Formula & Space group & Case & Method & Remark & Result & experiment \\
\hline
amorphous HfO2 & - & Sn on Hf's site, mean over sites & HSE06 & this method failed its lab check; a learned potential made the glass & effective Hubbard correlation energy U of the defect in the -1 charge state -1.33 eV & - \\
monoclinic TaCrLaCaO6 & Pc & - & r²SCAN+U & - & splitting between the top valence band and the next same-spin band 0.00 eV & - \\
monoclinic C8H7ClN2 & C2/c & - & r²SCAN+rVV10 & - & effective electron mass in the b direction 3.1 m₀; effective electron mass at 18° to the a direction 7.3 m₀; electron effective mass me* at 18° from the (001) normal 14 m₀ & - \\
rhombohedral C12H24INaO6 & R-3 & - & r²SCAN+rVV10 & - & root-mean-square displacement of Na along one axis at 0 K 0.064 Å; root-mean-square displacement of H along one axis at 0 K 0.139 Å; root-mean-square displacement of C along one axis at 0 K 0.074 Å; root-mean-square displacement of O along one axis at 0 K 0.072 Å; root-mean-square displacement of I along one axis at 0 K 0.062 Å & - \\
50SiO2–41.3SrO–8.7Al2O3 glass (mol%) & - & - & r²SCAN with HSE06's shift & a learned potential made the glass & calculated Eg (Tauc) 5.983 eV; index of refraction (n) for 633 nm light 1.618 & - \\
ReAg8 & I4/mmm & on the lattice of RePt8 & vdW-DF2 & - & density of states within about 0.2 eV of the Fermi energy 0.644 states/eV per atom; spin polarization near the Fermi level -15.99 %; maximum spin magnetic moment on a single atom 1.475 μ_B & - \\
orthorhombic Pa2K2S5 & Cmce & - & HSE06 & - & calculated band-gap energy 0.74 eV & - \\
MoSiP3O11 & R-3c & - & r²SCAN+U & - & mean atomic spin moment of molybdenum including its induced spin density 3 μ_B & - \\
orthorhombic CrYB4 & Pbam & - & HSE06 & - & calculated band-gap energy 0.00 eV & band gap = 0.17 eV \\
tetragonal Ti5Si4(101) slab & P41212 & - & r²SCAN & - & E_vac − EF 4.58 eV & - \\
Ge3O4 & Pbam & - & r²SCAN shifted to the HSE06 gap & - & index of refraction along a at a wavelength of 589 nm 2.25; n (E ∥ b, λ = 589 nm) 2.16; refractive index at 589 nm for light polarized along c 2.63 & - \\
monoclinic NaAs2S3 & Cm & - & r²SCAN+rVV10 & - & energy above hull (E_hull) 110 meV per atom; cohesive energy Ec 3.17 eV/atom; crystal density 2.81 g cm⁻³ & - \\
orthorhombic RuMnCr2 & Pmmm & - & r²SCAN & - & plasma frequency ωp 3.68 eV; RMS Fermi velocity 3.35 ×10⁵ m/s; ρ·λ 14.5 ×10⁻¹⁶ Ω m²; smallest principal plasma frequency 3.52 eV; largest intraband plasma frequency 3.91 eV; product of resistivity and electron mean free path along the most favourable axis 12.3 ×10⁻¹⁶ Ω m² & - \\
cubic C (carbon) & Fd-3m & (Mg_C + O_C) complex & HSE06 & - & defect magnetic moment μ in the q = +2 state 2 μ_B; defect magnetic moment μ in the q = -1 state 1 μ_B; defect magnetic moment μ in the q = -2 state 0 μ_B & - \\
trigonal Hg2Cd3MgTe6 & P3m1 & +1.2% uniaxial strain along [1-100] & r²SCAN & - & strain energy Es 0.600 meV per atom; uniaxial stress (tension positive) 0.461 GPa & - \\
spinel MgY2S4 & - & - & r²SCAN & - & me* (DOS) 0.47 m₀; 300 K effective density of conduction-band states NC 8e+18 cm⁻³; spacing of the two lowest CBs 0.41 eV; effective mass of holes 1.3 m₀; m*_DOS,h 3.0 m₀; effective density of states at the valence band edge at 300 K 1.3e+20 cm⁻³ & - \\
triclinic C3NH5Br & P-1 & freestanding sheet, 1 layer & r²SCAN+rVV10 & - & energy of cleavage 0.31 J/m² & - \\
Cs4Fe2Mo2O11 & P21/m & - & r²SCAN & - & formation energy per atom -2.05 eV/atom & - \\
monoclinic Tl2RbCs3I6 & C2/m & - & r²SCAN+rVV10 & - & mean net atomic charge of Cs from Bader analysis 0.81 e; mean net atomic charge of Rb from Bader analysis 0.82 e; mean net atomic charge of Tl from Bader analysis 0.61 e; mean net atomic charge of I from Bader analysis -0.74 e & - \\
monoclinic CoRaPoO6 & C2 & - & r²SCAN+U & - & shortest Co–O distance 1.84 Å; shortest Po–O distance 2.04 Å; shortest Ra–O distance 2.76 Å & - \\
hexagonal Al6AgTi & P-6m2 & - & r²SCAN & - & mean net atomic charge of Ti from Bader analysis 0.91 e; mean net atomic charge of Ag from Bader analysis -1.03 e; mean net atomic charge of Al from Bader analysis 0.02 e & - \\
monoclinic C4H4BrCsN2O3 & P21/c & - & r²SCAN+rVV10 & - & 2p-projected electron count per N site in the occupied bands 3.9; occupied N 2p band center relative to the valence band maximum -6.50 eV; 1s-projected electron count per H site in the occupied bands 0.6; occupied H 1s band center relative to the valence band maximum -6.66 eV; 4p-projected electron count per Br site in the occupied bands 5.8; occupied Br 4p band center relative to the valence band maximum -0.33 eV & - \\
monoclinic BaGe3Te4 & Pm & -0.75% biaxial strain in the (100) plane & TASK & - & average electron effective mass 0.32 m₀ & - \\
trigonal Mg5Te4Se & P3m1 & Tl_Mg defect & the study of a defect in HSE06 (with r²SCAN+rVV10's lattice and size correction) & - & EC − ED (HSE06) 1.74 eV; EA − E_VBM of the defect (HSE06) 1.12 eV; HSE06 depth of the defect's deepest level from the nearer band edge 1.12 eV & - \\